DFT results

Formula, Space group, System, experiment, Method, Remark, Result
InMo2O7F, P2/c, -, -, r²SCAN, -, shear elastic modulus 45.0 GPa; elastic modulus 118 GPa; transverse contraction ratio 0.31; mass density 4.88 g/cc; hydrostatic bulk modulus 102 GPa; universal anisotropy factor AU 1.0
Ni2In-type CaF2, -, -, "CaF2 (Fm-3m): volume = 13.59 Å³/atom (298 K, diffraction)", r²SCAN, -, volume 12.0 Å³ per atom
BaIn2O4, P21/c, -, volume = 14.68 Å³/atom (diffraction), LDA, -, volume 14.2 Å³ per atom
NpPt, Cmcm, -, -, r²SCAN, -, C44 38.4 GPa; C55 44.5 GPa; C66 19.6 GPa
Rb8PaO6, R-3, -, -, r²SCAN+rVV10, -, L* 39; a* coordinate in CIELAB color space -10; b* coordinate in CIELAB colour space -4; metric chroma C*ab 11
Sc3IrO6, R-3, T = 600 K, -, r²SCAN, -, phonon frequency below which 50% of the heat is carried 73 cm^-1; phonon frequency below which 90% of the heat is carried 228 cm^-1
Ba2Cu3Ge5, Ibam, -, -, r²SCAN, -, electronic density of states at the Fermi level N(EF) 0.31 per eV per atom
Ba3Bi2O6, I4/mmm, -, -, r²SCAN, has imaginary modes, largest imaginary phonon frequency -97 cm^-1; ω_max 635 cm^-1; maximum longitudinal phonon frequency at the Gamma point 635 cm^-1
"non-crystalline gallium-germanium-selenium (21 at.% Ga, 34 at.% Ge and 45 at.% Se)", -, -, -, r²SCAN+rVV10, a learned potential made the glass, ρ 4.940 g/cc; Young's modulus E 46.396 GPa; mean number of nearest neighbours 3.317; average nearest-neighbor bond length 2.478 angstrom; formation energy -0.276 eV/atom
HfZrLi2, P4mm, -, -, r²SCAN, -, lowest optical-branch frequency at the BZ center (negative for an imaginary mode) 134.4 cm^-1
ZrNb2N, P4/nmm, -, -, r²SCAN, -, minimum Nb–N interatomic distance 2.13 angstrom; minimum Zr–N interatomic distance 2.21 angstrom; smallest niobium–niobium separation d_min 2.80 angstrom
CaYGa4, I-4m2, -, -, r²SCAN, -, smallest gallium–gallium separation d_min 2.42 angstrom; minimum Ca–Ga interatomic distance 3.20 angstrom; minimum Y–Ga interatomic distance 3.20 angstrom
Li2HfO3, C2/c, Li self-interstitial, -, r²SCAN with HSE06 band edges, further charges may be stable, number of unpaired electrons in the +1 charge state 0.00; number of unpaired electrons in the 0 charge state 1
GeSb4Se7, P-3m1, -, -, LDA, -, single-crystal elastic constant C44 40.98 GPa; ν (Hill average) 0.231
K2SrP4O12, I-4, K on Sr's site, -, HSE, further charges may be stable, acceptor ionization energy (0/−1) 0.80 eV; (0/−1) charge transition level below the CBM 6.85 eV
L21 ScPd2Al(110) surface, -, 4.5 Å thick film, -, vdW-DF-cx, -, calculated energy band gap 0.00 eV